First-principles data

compound, symmetry, case, method, remark, result, experiment
In2ZrCl6, P-31m, at a pressure of 4.5 GPa, r²SCAN+rVV10, -, a 7.180 Å; c-axis length 5.200 Å; crystal density 3.817 g/cm³; mean nearest-neighbour distance 2.566 Å; shortest Zr–neighbor distance in the first coordination shell 2.463 Å; longest center-to-vertex distance in the Zr coordination polyhedron 2.463 Å, -
Ce3AlVS7, P63, -, r2SCAN, -, energy above the convex hull 0.0 meV/atom; atomisation energy per atom 5.45 eV/atom; crystal density 4.47 g/cm³, -
Sc5Te2, Cmcm, "(010) surface, ending in Sc over Te and 2 Sc", r2SCAN, -, mean surface energy γ 0.94 J/m²; average isotropic surface stress (positive = tensile) -1.4 N/m, -
triclinic RuP4, -, -, vdW-DF2, -, a 4.894 Å; b-axis lattice constant 7.402 Å; c-axis length 7.804 Å; lattice angle α 110.93 deg; lattice parameter β 90.36 deg; interaxial angle gamma 100.66 deg, "a = 4.713 Å (diffraction, on the paper's own axes)"
BaSr2As2, P-3m1, "substitutional Co impurity at the Sr site (Co_Sr), defect formation energy minimized over growth conditions", r²SCAN+rVV10 with HSE06 band edges, -, E_form (E_F at midgap) 2.20 eV, -
Cu2GaAlTe4, I-4, Li at an interstitial site (Li_i), the study of a defect in HSE06 (with r²SCAN+rVV10's lattice and size correction), -, "depth of the defect donor level from the conduction band edge (HSE06 hybrid functional) 0.16 eV; HSE06 defect acceptor level above the VBM 1.53 eV; HSE06 trap depth of the deepest defect level, relative to the nearest band edge 0.16 eV", -
Fe5ZnGa2, I4/mmm, -, r2SCAN, -, magnetization M 1.56 μB per atom, -
Rb2NpSbTe4, P2/m, -, r²SCAN+rVV10, -, average Bader volume of Rb 30.1 Å3; average Bader volume of Np 24.2 Å3; average Bader volume of Sb 25.9 Å3; average Bader volume of Te 48.3 Å3, -
Na5Pr4Si4O16F, I-4, substitutional Zr impurity at the Pr site (Zr_Pr), r²SCAN with HSE06 band edges, further charges may be stable, zero-phonon line for hole capture in charge state 0 5.31 eV; Franck–Condon shift for hole capture at charge 0 1.30 eV; average phonon energy ⟨ħω⟩ for hole trapping at a defect of charge 0 66 meV; lower-bound estimate of the Huang–Rhys parameter S for hole trapping in charge state 0 19.5; classical activation barrier to radiationless hole capture at a centre of charge 0 3.11 eV; emission peak energy for radiative hole capture in charge state 0 4.01 eV, -
Au3SbSeTe3, R3m, -, vdW-DF3-opt1, -, theoretical band-gap energy 0.00 eV, -
LaBiPdS5, Pmc21, -, r²SCAN+rVV10, -, atomic volume 21.0 Å³ per atom, -
SrMnNiGe2, I-4m2, -, r2SCAN, -, modulus of elasticity in shear 45.2 GPa; elastic modulus (E) 112 GPa; Poisson ratio (ν) 0.24; crystal density 6.13 g/cm³; bulk modulus 72.3 GPa; universal anisotropic index 0.25, -
Hf4Al, I4/m, -, HISS, -, atomic volume 21.3 Å³ per atom, -
hexagonal delafossite YCuO2, -, substitutional C impurity at the O site (C_O), HSE06, -, (0/-1) level relative to the valence band maximum 2.14 eV; (0/-1) level's depth below the conduction band minimum 1.80 eV; (-1/-2) level relative to the valence band maximum 2.93 eV; (-1/-2) level's depth below the conduction band minimum 1.02 eV, -
KCrGeS3, P2_1/m, -, r2SCAN, -, "Ge 4p orbital occupancy per atom 2.2; S 3p orbital occupancy per atom 4.7; sulfur 3p band centre (filled states only, valence band top at zero) -3.46 eV", -
Ni3RhS6, R3, -, r²SCAN + SOC, -, net spin magnetization 0.22 T, -